β-MnO2 (P42/mnm): calculated and measured properties

### Heat capacity at 300 K
| source | value | notes |
|---|---|---|
| r2SCAN+U, quasi-harmonic to first order, at constant pressure, with the electrons' part, if any | 51.9 J/(K mol MnO2) | calculated |
| a learned potential, quasi-harmonic to first order, at constant pressure, on a structure that the potential relaxed and DFT didn't | 52.8 J/(K mol MnO2) | calculated |
| lab | 54 J/(mol K) | heat capacity, β, 298 K |
| lab | 54.14 J/(mol K) | heat capacity, pyrolusite, 298 K |
| lab | 54.02 J/(mol K) | heat capacity, rutile, 298 K |
| lab | 54.4 J/(mol K) | heat capacity, pyrolusite |

### Lattice constant c
| source | value | notes |
|---|---|---|
| DFT-r2SCAN | 2.861 Å | calculated |
| DFT-PBEsol | 2.831 Å | calculated |
| DFT-HSE06 | 2.856 Å | calculated |
| lab | 2.87 Å | pyrolusite |
| lab | 2.856 Å | rutile type (C4) |
| lab | 2.896 Å | rutile |
| lab | 2.865 Å | pyrolusite, 298 K, X-ray diffraction |

### Band gap
| source | value | notes |
|---|---|---|
| DFT-PBEsol | 0.00 eV | calculated |
| r2SCAN+U+rVV10 | 0.75 eV | calculated |
| HISS | 2.53 eV | calculated |
| PBE+U | 0.23 eV | calculated |
| DFT (LDA) | 0.00 eV | calculated |
| r2SCAN+U | 0.72 eV | calculated |
| SCAN | 0.49 eV | calculated |
| RPBE | 0.00 eV | calculated |
| DFT-HSE06 | 2.15 eV | calculated |
| PW91 | 0.00 eV | calculated |
| DFT-r2SCAN | 0.38 eV | calculated |
| DFT-PBE | 0.34 eV | calculated |
| PBEsol+DMFT | 1.60 eV | calculated |
| BEEF-vdW | 0.00 eV | calculated |
| lab | 0.26 eV | β |

### Cohesive energy
| source | value | notes |
|---|---|---|
| DFT-r2SCAN | 4.98 eV/atom | calculated |
| r2SCAN+rVV10 | 5.13 eV/atom | calculated |
| DFT-PBE | 5.06 eV/atom | calculated |
| lab | 4.4716 eV per atom | tetragonal, 0 K |

### Formation energy
| source | value | notes |
|---|---|---|
| B3LYP | -1.826 eV/atom | calculated |
| r2SCAN+U+rVV10 | -1.849 eV/atom | calculated |
| DFT-HSE06 | -1.626 eV/atom | calculated |
| DFT-PBEsol | -1.782 eV/atom | calculated |
| PBE+U | -1.677 eV/atom | calculated |
| r2SCANh | -1.913 eV/atom | calculated |
| r2SCAN+rVV10 | -2.078 eV/atom | calculated |
| DFT-r2SCAN | -2.008 eV/atom | calculated |
| r2SCAN+U | -1.836 eV/atom | calculated |
| DFT-PBE | -1.673 eV/atom | calculated |
| lab | -520 kJ/mol, or -1.8 eV/atom | formation enthalpy, 298 K, Kubaschewski thermochemical tables |
| lab | -520.03 kJ/mol, or -1.7966 eV/atom | formation enthalpy, pyrolusite, 298 K |
| lab | -520 kJ/mol, or -1.796 eV/atom | formation enthalpy, β, 298.15 K |

### Density
| source | value | notes |
|---|---|---|
| r2SCANh | 5.3 g/cm³ | calculated |
| PBE+U | 5.01 g/cm³ | calculated |
| B3LYP | 5.16 g/cm³ | calculated |
| r2SCAN+rVV10 | 5.29 g/cm³ | calculated |
| DFT-HSE06 | 5.3 g/cm³ | calculated |
| DFT-PBEsol | 5.325 g/cm³ | calculated |
| DFT-r2SCAN | 5.25 g/cm³ | calculated |
| r2SCAN+U+rVV10 | 5.25 g/cm³ | calculated |
| r2SCAN+U | 5.21 g/cm³ | calculated |
| DFT-PBE | 5.13 g/cm³ | calculated |
| lab | 5 g/cm³ | pyrolusite |
| lab | 5.03 g/cm³ | β |
| lab | 4.9 g/cm³ | polianite |
| lab | 5.118 g/cm³ | pyrolusite (β), 298 K |

### Volume
| source | value | notes |
|---|---|---|
| DFT-PBE | 9.37 Å³/atom | calculated |
| B3LYP | 9.33 Å³/atom | calculated |
| DFT-HSE06 | 9.085 Å³/atom | calculated |
| r2SCAN+rVV10 | 9.1 Å³/atom | calculated |
| r2SCAN+U | 9.24 Å³/atom | calculated |
| PET-OMat-S (machine-learned potential) | 9.764 Å³/atom | calculated |
| DFT-PBEsol | 9.037 Å³/atom | calculated |
| SevenNet-l3i5 (machine-learned potential) | 9.728 Å³/atom | calculated |
| MACE-MPA-0 (machine-learned potential) | 9.782 Å³/atom | calculated |
| PBE+U | 9.61 Å³/atom | calculated |
| r2SCANh | 9.08 Å³/atom | calculated |
| the RPA on the volume (on r2SCAN's orbitals) | 9.31 Å³/atom | calculated |
| DFT-r2SCAN | 9.16 Å³/atom | calculated |
| DFT (LDA) | 8.781 Å³/atom | calculated |
| lab | 9.25 Å³/atom | diffraction |
| lab | 9.26 Å³/atom | diffraction |

### Thermal expansion at 300 K
| source | value | notes |
|---|---|---|
| a learned potential, quasi-harmonic to first order, on a structure that the potential relaxed and DFT didn't | 5.2 10⁻⁶/K | calculated |
| r2SCAN+U, quasi-harmonic to first order | 4.7 10⁻⁶/K | calculated |
| r2SCAN+U | 4.8 10⁻⁶/K | calculated |
| lab | 8.53 10⁻⁶/K | powder, 298 to 673 K, high-temperature in situ X-ray diffraction in air |

### Lattice constant a
| source | value | notes |
|---|---|---|
| DFT-PBEsol | 4.376 Å | calculated |
| DFT-r2SCAN | 4.383 Å | calculated |
| DFT-HSE06 | 4.369 Å | calculated |
| lab | 4.39 Å | pyrolusite (β, rutile type) |

### Static dielectric constant
| source | value | notes |
|---|---|---|
| r2SCAN+U and HSE06 | 21.9 | calculated |
| PBEsol+U | 24 | calculated |
| lab | 12.8 | pyrolusite, at 1 MHz |